## RuRh2Pt2 [Immm]
HSE06 hybrid DFT results
computed electronic band gap: 0.00 eV

## B2 Nb3 [P4/mbm]
r2SCAN meta-GGA results
computed electronic band gap: 0.00 eV
lab value: band gap 0 eV (metallic, no gap)

## O9 Sr3 Ta2 Ti1 [C2/m]
HSE06 hybrid DFT results
computed electronic band gap: 0.00 eV

## Sr4Te3S [P2/c]
r2SCAN+rVV10 results
computed electronic band gap: 2.07 eV

## Ba3 O9 Ru2 Sr1 [C2/c]
HSE06 hybrid DFT results
computed electronic band gap: 2.79 eV

## Cu2 Rb2 S4 Ti1 [P42/mcm], structure from r2SCAN relaxation
PBEsol with its own U and V results
computed electronic band gap: 1.73 eV
lab value: band gap 2.19 eV (optical absorption)

## L12 YPd3
HSE06 hybrid DFT results
computed electronic band gap: 0.00 eV
lab value: band gap 0 eV (a metal, no gap)

## CuMo3O10·H2O [Pnma]
r2SCAN meta-GGA results
computed electronic band gap: 1.31 eV

## gamma-glycine (C2H5O2N)
r2SCAN+rVV10 results
computed electronic band gap: 5.52 eV
lab value: optical gap 4.86 eV (UV-vis transmission)

## Cu4 La1 Rh2 [I4/mmm]
r2SCAN+SOC results
computed electronic band gap: 0.00 eV

## Pt3 Si3 Ti2 Zr1 [P3m1], ε_biax = -1% in the (0001) plane
r2SCAN meta-GGA results
computed electronic band gap: 1.20 eV

## PbSn2CdS4 [P2/m]
HSE06 hybrid DFT results
computed electronic band gap: 0.00 eV

## Au2 Cs2 Se4 Th1 [C2/m]
r2SCAN+rVV10 results
computed electronic band gap: 1.23 eV

## Ag1 O8 P2 Sr2 [C2/m]
HSE06 hybrid DFT results
computed electronic band gap: 2.20 eV

## Ge1 I6 Sr2 [R-3m]
DSH results
remark: doubtful: the k-mesh, or the interpolation on it, may be too coarse
computed electronic band gap: 3.73 eV

## Ba2SeICl [P3m1]
HSE06 hybrid DFT results
computed electronic band gap: 3.94 eV

## Au2 K4 P1 Sb1 [Amm2]
HSE06 hybrid DFT results
computed electronic band gap: 1.51 eV

## Ni1 Pt2 [Immm]
r2SCAN meta-GGA results
computed electronic band gap: 0.00 eV

## Al1 Cd2 Ga1 Hf2 Ti2 [Pmm2], in the Hf2Ti2In2AlGa lattice
HSE06 hybrid DFT results
computed electronic band gap: 0.00 eV

## Cu2 I4 Mn1 [I-42m]
HSE06 hybrid DFT results
computed electronic band gap: 3.28 eV

## Ge2 Ni3 Pt1 [P4mm]
HSE06 hybrid DFT results
computed electronic band gap: 0.00 eV

## C6Al2Cl10N2S4 [P-1], at 1 GPa
HSE06+D3(BJ) results
computed electronic band gap: 1.49 eV

## Ba8 Co1 O32 Si8 Ti3 [P4]
HSE06 hybrid DFT results
computed electronic band gap: 3.19 eV

## Tl2RaS2 [R-3m]
HSE06 hybrid DFT results
computed electronic band gap: 2.30 eV